Calculated properties

With DFT-r2SCAN, we obtain for Ga2Zn2Au4Sc3 in P-3m1 a Sc 3d partial density of states at the Fermi level per eV per Sc atom of 0.81, an Au 5d partial density of states at the Fermi level per eV per Au atom of 0.074, a Zn 3d partial density of states at the Fermi level per eV per Zn atom of 0.005, a Ga 4s partial density of states at the Fermi level per eV per Ga atom of 0.013 and a Ga 4p partial density of states at the Fermi level per eV per Ga atom of 0.35. Calculations on Zr8N7 in C2/m with DFT-r2SCAN yield a R(450 nm) of 61 %, a R(550 nm) of 71 %, a R(633 nm) of 73 % and a R(650 nm) of 74 %. Calculations on NbTi2Te6 in C2/m with r2SCAN+rVV10 yield a C46 of 10.7 GPa. With PBEsol with spin–orbit coupling, we obtain for Al3AuLa in I4mm a temperature coefficient of resistivity at 300 K of 0.37 % per K, a volume resistivity at 77 K of 2.4 micro-ohm cm, a resistivity of a 8 nm nanowire along the most favorable of the three axes at 300 K of 39 micro-ohm cm, a current-weighted MFP at 300 K of 16 nm, a Drude relaxation time at 300 K of 21 fs and a Wiedemann–Franz electronic thermal conductivity at 300 K of 49 W m-1 K-1. With G0W0+BSE, we obtain for ZrAs2O6F2 in P-3m1 (at 6 GPa) a binding energy E_b of the lowest-energy direct exciton of 0.841 eV and a refractive index at 589 nm including excitonic effects of 1.824. Calculations on Ba2PtZn2 in C2/m with DFT-r2SCAN yield an ε_1 at 633 nm of -6.6 and an imaginary permittivity ε″ at 633 nm of 12. With DFT-r2SCAN, we obtain for RhMnTiGe in F-43m (biaxial ε_∥ = +0.8%, (001) plane) (remark: without LO-TO splitting) a highest Γ-point phonon frequency of 269 cm^-1. Calculations on NiYO2 in P4/mmm (at the lattice parameters of LaNiO2) with r2SCAN+SOC (remark: doubtful) yield a total magnetic moment per atom of 0.23 μB per atom. Calculations on substitutional Si on the Ti site in baddeleyite-type titanium dioxide in P21/c with DFT-HSE06 yield a (2+/+) charge transition level above the VBM of 0.39 eV, a (2+/+) charge transition level below the CBM of 3.45 eV, a (+/0) charge transition level above the VBM of 0.72 eV and a (+/0) charge transition level below the CBM of 3.11 eV. With DFT-HSE06, we obtain for Be4Zn2Se5Te in P3m1 (+1% biaxial strain in the (0001) plane) an atomic volume of 20.2 A^3/atom. With DFT-r2SCAN, we obtain for GaLiSSe in I212121 (biaxially strained by -3% in the (010) plane, cell otherwise fixed) a calculated E_gap of 3.35 eV. Calculations on C40 tantalum disilicide in P6422 with DFT-r2SCAN yield a CIE 1976 lightness of 76, a colour parameter a* of -2, a colour coordinate b* of -3 and a C* value in CIELAB color space of 4. With DFT-r2SCAN, we obtain for Al4GaZn3La2 in P-4m2 an absorption cross section per unit volume of a small sphere in water from 400 to 700 nm of 11 μm²/μm³ and an absorption cross section per unit volume of a small sphere in water from 700 to 1350 nm of 4.6 μm²/μm³. With DFT-r2SCAN, we obtain for La2ZrAu3Al4 in P-4m2 an electronic density of states at the Fermi level N(E_F) of 0.55 per eV per atom. Calculations on Li7SbO6 in P1 with DFT-r2SCAN yield a hull distance of 6 meV/atom, a cohesive energy per atom of 4.21 eV per atom, a ρ of 3.52 g/cc and a formation energy per atom including spin-orbit coupling of -2.017 eV per atom. Calculations on Ru2CoTa in P4/mmm with DFT-r2SCAN yield a largest on-site spin moment (sphere-integrated) of 1.41 μ_B. Calculations on MnS3O9 in Cc with r2SCAN+U and HSE06 yield a C11 of 60.4 GPa, a C12 of 14.1 GPa, a C13 of 18.9 GPa, a C22 of 25.6 GPa, a C23 of 14.0 GPa and a C33 of 15.5 GPa. Calculations on AlPt3 in I4/mcm with DFT-r2SCAN yield an E_form of -0.73 eV per atom. Measurements on AlPt3 (P4/mbm) find a formation enthalpy of -280 kJ/mol, or -0.7255 eV/atom (quoted from the de Boer 1988 and Pretorius 1991 compilations). Calculations on GaInB2N4 in I-42m with DFT-PBEsol yield a hole effective mass m_h* harmonically averaged over directions of 0.464 m0, a Hill-averaged shear modulus G_H of 139.6 GPa, a VRH Young's modulus of 350.7 GPa, an elastic tensor component C11 of 354.1 GPa and an elastic tensor component C12 of 169.3 GPa. Calculations on Ta4V3CrFe4 in P2/m with DFT-r2SCAN yield a Debye temperature from elastic constants of 390.4 K. Calculations on In7CuSr2 in P-4m2 with DFT-r2SCAN yield a maximum ρλ over the transport axes of 83.1 ×10⁻¹⁶ Ω m². With r2SCAN with spin–orbit coupling, we obtain for p-type carriers in HfSc2MgN4 in P2/m (remark: The undoped crystal's own electrons and holes change the coefficient by 10 μV/K or more up to 10¹⁸ per cm³ at 300 K, up to 10²⁰ at 600 K and up to 10²⁰ at 900 K, and the second set's often at heavier doping and lower temperature too. Those values, of which some even have their sign reversed, hang on the gap, and on giving electrons and holes the same relaxation time. r2SCAN usually makes a gap too narrow. HSE06 gives these bands a gap of 0.72 eV) a thermopower S with 1e+18 carriers/cm³ at 300 K of 125 μV K⁻¹, a thermopower S with 1e+19 carriers/cm³ at 300 K of 284 μV K⁻¹, a thermopower S with 1e+20 carriers/cm³ at 300 K of 141 μV K⁻¹ and a thermopower S with 1e+21 carriers/cm³ at 300 K of 47 μV K⁻¹. With r2SCAN shifted to the HSE06 gap, we obtain for PtAgF4 in I4/mcm a calculated absorption edge offset above E_g of 0.09 eV, a direct optical absorption onset E_onset at 10 μm⁻¹ of 1.79 eV, an α_direct at λ = 589 nm of 67 per μm and a theoretical maximum power conversion efficiency of a 0.5 μm thick solar cell from direct absorption of 28.0 %. With DFT-r2SCAN, we obtain for VMo4Rh5 in Pmmm an EFG V_zz (V) of 1.64 ×10²¹ V/m², a η_Q(V) of 0.84, a V quadrupolar coupling constant C_Q (absolute value) of 2.06 MHz and a highest pure quadrupole resonance frequency of vanadium of 0.408 MHz.